monoclinic CuGe₂As₃ in Cc, same cell size and shape as CuSn₂As₃ | r2SCAN | minimum optical phonon frequency ω_min at the Γ point (imaginary modes negative): 65.09 cm-1
monoclinic Pb₂GeS₄ in P2₁/c | HSE06 | optical permittivity ε_opt: 7.20 | refractive index (RI): 2.68 | birefringence: 0.200 | normal-incidence reflectance below the band gap: 0.209 | αel: 28.7 Å³ per formula unit
VSn4 in Im-3m | r2SCAN | volume: 25.6 Å³ per atom
orthorhombic VIr₂Al₈ in Immm | r2SCAN | unscreened Drude plasma frequency ħω_p: 2.62 eV | lowest bare plasma energy over all polarisations: 1.44 eV | lowest plasmon energy: 19.05 eV | opaque-surface solar absorptance α_sol: 51 % | T_vis of a 10 nm film: 26 % | width of the photon-energy range with hyperbolic dispersion: 0.16 eV
ScNi on 3C-SiC(001) | r²SCAN with HSE06 band edges (remark: this method failed its lab check) | n-type barrier height: 0.56 eV | p-type barrier height: 1.66 eV
orthorhombic ZnSn₂O₅ in Cmcm, tin monovacancy | r²SCAN with HSE06 band edges (remark: further charges may be stable) | trap level Et − Ev (2+/+): 0.37 eV | trap depth Ec − Et (2+/+): 2.37 eV | trap level Et − Ev (+/0): 0.65 eV | trap depth Ec − Et (+/0): 2.09 eV | trap level Et − Ev (0/−): 1.92 eV | trap depth Ec − Et (0/−): 0.82 eV
cubic W₃₁Cd in Fm-3m | LDA | net magnetic moment μ: 0.00 μB/atom
tetragonal Nb₁₄MoRh in P4/mmm, zirconium at the niobium position (site 1 of 5), 1/28 substitution | PBEsol | substitutional energy: 0.38 eV
monoclinic RbPu(CO₃)₂ in C2/c | r²SCAN+U | E_form: -2.30 eV atom⁻¹
Zn4B6O12S in I-43m | r2SCAN | vib. free energy (50 K): 107 meV per atom | vib. free energy (100 K): 106 meV per atom | vib. free energy (200 K): 101 meV per atom | vib. free energy (298 K): 91 meV per atom | vib. free energy (600 K): 32 meV per atom | vib. free energy (1000 K): -95 meV per atom
rhombohedral YFe₂Zn in R3m | PBEsol | minimum optical phonon frequency ω_min at the Γ point (imaginary modes negative): 122.4 cm-1
InGaN2 in I-42d | HSE06 | calculated minimum direct energy gap: 1.50 eV | bandgap calculated with spin–orbit coupling (SOC): 1.50 eV [experiment: In0.5Ga0.5N (alloy, wurtzite, P63mc): band gap 1.75 eV (film, 295 K, optical absorption)]
triclinic TlHP₂O₆ in P-1 | r2SCAN | average partial charge on thallium by Bader partitioning: 0.86 e | average partial charge on hydrogen by Bader partitioning: 0.69 e | average partial charge on phosphorus by Bader partitioning: 3.86 e | average partial charge on oxygen by Bader partitioning: -1.55 e
Cu2ZrSe3 in P21/m | r²SCAN+rVV10 | elastic tensor component C11: 35.0 GPa | elastic tensor component C12: 18.7 GPa | elastic tensor component C13: 21.2 GPa | elastic tensor component C22: 124 GPa | elastic tensor component C23: 25.5 GPa | elastic tensor component C33: 71.0 GPa
CaMgGa2 in Pnma | r2SCAN | B0: 47 GPa
cubic La₁₇Al₄Ge₉N₃₃ in F-43m | r²SCAN + SOC | r2SCAN+SOC band gap: 2.30 eV